Computed values

LiWO$_3$(OH)·H$_2$O (P2$_1$) by HSE06 -> calculated minimum direct energy gap 3.79 eV
rock-salt AlN by HSE06 -> calculated minimum direct energy gap 7.27 eV; vs expt.: AlN (F-43m): smallest direct gap = 5.93 eV (film, spectroscopic ellipsometry)
NaSbF6 (R-3) by HSE06 -> calculated minimum direct energy gap 7.81 eV
Ca$_2$SbI (I4$_1$/amd) by HSE06 -> calculated minimum direct energy gap 1.77 eV
RbAgHg$_2$I$_6$ (P1) by r²SCAN+rVV10 -> calculated minimum direct energy gap 1.89 eV
Cs$_2$Ag$_2$TiTe$_4$ (P4$_2$/mcm) by PBE -> calculated minimum direct energy gap 1.20 eV
Bi$_2$ZnTiO$_6$ (I4mm) by HSE06 -> calculated minimum direct energy gap 3.82 eV
ordered Hf$_{0.5}$Ti$_{0.5}$Cl$_2$ (Pmmn) by HSE06 -> calculated minimum direct energy gap 1.36 eV
KSiBH6 (R3m) by HSE06 -> calculated minimum direct energy gap 6.13 eV
Tl2PtI5 (P2/m) by HSE06 -> calculated minimum direct energy gap 1.34 eV
LiAlS$_2$ (Pna2$_1$) by HSE06 -> calculated minimum direct energy gap 5.41 eV
BaAg$_2$S$_2$ (P$\bar{3}$m1) by HSE06 -> calculated minimum direct energy gap 2.00 eV
Na2CaSe2 (Pbcn) by r2SCAN -> calculated minimum direct energy gap 2.90 eV
clinobarylite (BaBe$_2$Si$_2$O$_7$) by HSE06 -> calculated minimum direct energy gap 7.98 eV
K$_2$NaGaAs$_2$ (Ibam) by HSE06 -> calculated minimum direct energy gap 1.70 eV
Ra$_3$Ba$_2$Zr$_3$O$_{11}$ (P4/mmm) by HSE06 -> calculated minimum direct energy gap 4.72 eV